cubic AsB
functional: PBE+D4
computed Eg (direct): 3.285 eV
measured: smallest direct gap 4.12 eV (298 K, ellipsometry)

ZB AsGa(110) surface, t_film = 8.0 Å
functional: r²SCAN
E_vac − E_CBM: 3.95 eV
measured: surface electron affinity 4.07 eV (single crystal, (110) face, photoelectric threshold minus gap)

LuNa2O2 (R-3m)
functional: r2SCAN+rVV10
width of the transparency window above the lowest plasmon: 3.23 eV
hyperbolic bandwidth: 1.86 eV
C* (CIE L*C*h): 53
lightness in CIE L*a*b* colour space: 61
a*: 27
b* value: 46

MgGeN2 (P3m1)
functional: AM05
enthalpy of formation: -0.47 eV atom⁻¹

hexagonal diamond Si (P63/mmc), at 4 GPa
functional: GW (G0W0@PBE)
computed Eg (direct): 1.760 eV
measured: Si (phase not stated) at ambient pressure: smallest direct gap 3.4 eV (4 K)

BN (Fmm2)
functional: rev-vdW-DF2
remark: without LO-TO splitting
highest Γ-point phonon frequency: 1347 cm⁻¹
measured: BN (hexagonal, AA' stacking, P63/mmc): highest zone-centre phonon 1366 cm⁻¹ (Raman spectroscopy)

Ag2HgI2S (Cmc21)
functional: DD-r2SCANH with spin-orbit coupling
computed E_gap: 2.75 eV

Au4Li2Na (I4/mmm)
functional: r²SCAN
enthalpy of formation: -0.38 eV atom⁻¹

Mg2Rh3Y (P-3m1)
functional: r²SCAN
net spin moment: 0.00 μB per atom

BaO4SrTi (I4mm)
functional: r²SCAN
remark: without LO-TO splitting
highest Γ-point phonon frequency: 551 cm⁻¹

Au2CuIn (P3m1)
functional: LDA
enthalpy of formation: 0.04 eV atom⁻¹

zinc-blende AlP
functional: optB86b-vdW
computed Eg (direct): 3.195 eV
measured: smallest direct gap 3.63 eV (zincblende, at zone centre, extrapolated to 0 K)

kagome FeSn (P6/mmm)
functional: r²SCAN
atomic volume: 18.4 Å3/atom
measured: volume 18.15 Å³/atom (diffraction)

Al2GaN3 (I-4m2)
functional: GGA-PBEsol
computed Eg (direct): 3.162 eV
measured: Al2GaN3 (alloy, P63mc): band gap 4.87 eV (film, optical transmittance and reflectance)

zinc-blende BeTe
functional: r²SCAN
electronic dielectric constant: 6.88
wavenumber of the lowest optical phonon at the Γ point: 455 cm⁻¹
maximum phonon frequency ω_max at Γ (with NAC): 496 cm⁻¹
Pekar factor 1/ε∞ − 1/ε_0: 0.0231
measured: electronic permittivity 7 (zinc blende, 298 K, infrared reflection)

Cu(0.12% Ta) alloy with 200 nm grains separated by Σ5(100) twist boundaries
functional: PBE activation and segregation energies in a Korhonen-type stress, solute and void model
log₁₀ of the lifetime τ in hours: 4.52

SnTi2 (P63/mmc)
functional: GGA-PBE
enthalpy of formation: -0.33 eV atom⁻¹

Al2GaInN4 (I-4)
functional: PET-OMat-S (machine-learned potential)
enthalpy of formation: -0.81 eV atom⁻¹

LiMnGeF7 (C2)
functional: r2SCAN+rVV10
calculated density: 3.95 g/cm3
energy relative to competing phases: 31 meV/atom
E_coh per atom: 4.42 eV atom⁻¹

In2Zn3 (R-3m)
functional: GGA-PBEsol
remark: without LO-TO splitting
highest Γ-point phonon frequency: 207 cm⁻¹

Tl2SnCl6 (Fm-3m), temperature: 600, doping: 21
functional: scattering in proportion to the density of states in r2SCAN with spin-orbit coupling
thermoelectric power for 10²¹ holes/cm³ at 600 K assuming a relaxation time inversely proportional to the density of states: 180 μV K⁻¹

BaO6PbZr2 (Pmm2)
functional: GGA-PBE
enthalpy of formation: -2.89 eV atom⁻¹

O4SSn (Pnma)
functional: r2SCAN+rVV10
ε(0): 15.0

BaAlSiH (P3m1), -1.6% uniaxial strain along [0001]
functional: GGA-PBEsol
atomic volume: 20.1 Å3/atom